DFT results

When SrZrF$_{6}$ (strontium hexafluorozirconate) [Pmn2$_{1}$] is calculated with r²SCAN, the formation energy is -4.2 eV/atom.
We ran r2SCAN, of the electrons alone, at long wavelengths on NaZnP [P2$_{1}$3] and found that its birefringence is 0.000 and its refractive index is 2.806.
We ran PET-OMAD, quasi-harmonic to first order (on a structure that the potential relaxed and DFT didn't) on SrS3 [P-421m] and found that its mean linear thermal expansion at 300 K by a learned potential is 23.0 10⁻⁶/K, its mean Grüneisen parameter at 300 K by a learned potential is 1.71, its thermal expansion along a at 300 K by a learned potential is 21.5 10⁻⁶/K, its thermal expansion along b at 300 K by a learned potential is 21.5 10⁻⁶/K and its thermal expansion along c at 300 K by a learned potential is 25.9 10⁻⁶/K.
We ran r²SCAN on Sr$_{3}$GeNb$_{2}$O$_{10}$ [Cmcm] and found that its density is 5.46 g/cm³, its energy above competing phases is 33 meV/atom and its cohesive energy is 6.11 eV/atom.
We ran r²SCAN on BaTb$_{2}$ZnO$_{5}$ [Pnma] and found that its volume is 14 Å³/atom. In the lab, BaTb2ZnO5 (Pnma) shows a volume of 14.15 Å³/atom (diffraction).
When Sc2TiGeC2 [P63/mmc] is calculated with r²SCAN, the density is 4.56 g/cm³, the energy above competing phases is 51 meV/atom, the cohesive energy is 6.10 eV/atom and the states at Fermi level is 0.22 per eV per atom.
When Ra$_{3}$Pd$_{2}$AgHg$_{3}$ [P-62m] is calculated with PBEsol with the coupling to phonons, the Sommerfeld coefficient γ is 14.22 mJ/(mol K²).
When BaCu$_{2}$ [P6/mmm] is calculated with phonons alone in r2SCAN, at 300 K, the mean free path of electrons at 300 K in r2SCAN is 12.6 nm.
We ran r2SCAN+U fit to orders on Co$_{3}$Cr$_{2}$F$_{15}$ [C2/c] and found that its magnon bandwidth by the fit to orders is 63 meV, its Curie-Weiss temperature by the fit to orders is -391 K, its magnon speed by the fit to orders is 13.0 km/s and its mean-field Néel temperature by the fit to orders is 447 K.
We ran MS2 on Ge$_{3}$Si [P-4m2] (+3% uniaxial strain along [001]) and found that its volume is 22 Å³/atom.
When SiO2 [P63/mmc] is calculated with HSE, the theoretical least direct gap is 7.30 eV. Measurements on SiO2 (P42/mnm) find an optical gap of 8.75 eV (single crystal, 290 K, optical absorption threshold).
We ran r2SCAN+rVV10 on ScGe2SbS5 [P3m1] and found that its theoretical smallest direct gap is 0.905 eV.
When Cs2CeCl4F2 [C2/m] is calculated with r2SCAN+rVV10, the density is 3.74 g/cm³, the energy above competing phases is 27 meV/atom and the cohesive energy is 4.27 eV/atom.
We ran an independent-particle absorption spectrum (r2SCAN+rVV10, shifted to HSE06's gap) on K5AuAs2 [P63/mmc] and found that its limiting solar efficiency of a film 50 nm thick is 10.0 %, its birefringence at 589 nm is 1.873, its refractive index at 589 nm is 3.36 and its theoretical height of the onset of absorption above the band gap is 0.52 eV.
When K2NiF4-type Rb2MgF4 [I4/mmm] is calculated with r²SCAN, the centre of the filled Rb p states is -6.91 eV.
When TaWSi$_{4}$ [P4/mmm] is calculated with GGA-PBE, the density of states within about 0.2 eV of the Fermi level is 0.211 states/eV per atom.
When NaBC$_{4}$O$_{8}$ (sodium bis(oxalato)borate) [I-42m] is calculated with r²SCAN, the net magnetic moment is 0.0 μB/atom.
We ran PET-OMAD-S (machine-learned potential) on wurtzite cadmium selenide (at 2 GPa) and found that its volume is 27 Å³/atom. When CdSe (P63mc) at ambient pressure is measured, the volume is 28.05 Å³/atom (diffraction).
When NaPd$_{3}$H [Pm-3m] is calculated with r²SCAN, the density is 8.70 g/cm³, the energy above competing phases is 39 meV/atom, the cohesive energy is 3.27 eV/atom and the states at Fermi level is 0.65 per eV per atom.
We ran r²SCAN on EuRe2Os2B4 [P-4] and found that its net magnetic moment is 0.8 μB/atom.
When the (112) surface of La$_{2}$LuScO$_{6}$ [C2/m] is calculated with r²SCAN (remark: perhaps lowered by a distortion), the surface energy is 1.1 J/m2.
When zinc-blende GaAs [F-43m] (-3% biaxial strain in the (001) plane, other dimensions held) is calculated with Tersoff (force field), the energy relative to the unstrained cell is 23.56 meV/atom and the mean in-plane stress, positive in tension is -5.965 GPa.
When ScPtBe [Cmcm] is calculated with r²SCAN, the formation energy is -0.9 eV/atom.
We ran HSE on MgVS2 [R-3m] and found that its theoretical band gap is 3.0 eV.
When Cd$_{2}$STe [P-4m2] is calculated with GGA-PBE, the volume is 31 Å³/atom.
When NaW$_{3}$O$_{9}$ [P-3m1] is calculated with r2SCAN, from the Fermi surface, the mean plasma frequency is 4.13 eV.
When ω-titanium (at 6 GPa) is calculated with GGA-PBE, the mean Fermi velocity is 2.500 10⁵ m/s.
We ran HSE on CuFe2AuTe4 [I-42m] and found that its theoretical band gap is 0.5 eV.
When Ga$_{3}$BP$_{4}$ [P-43m] is calculated with GGA-PBEsol, the volume is 18 Å³/atom.
We ran optB86b-vdW on BaSb$_{2}$ [P2$_{1}$/m] and found that its volume is 35 Å³/atom.
We ran r²SCAN on CaLaO(BO$_{3}$) [P-62m] and found that its volume is 14 Å³/atom.
We ran r2SCAN+rVV10 on La$_{3}$ZrSb$_{5}$ [P6$_{3}$/mcm] and found that its density is 7.24 g/cm³, its energy above competing phases is -16 meV/atom, its cohesive energy is 4.88 eV/atom and its states at Fermi level is 0.35 per eV per atom.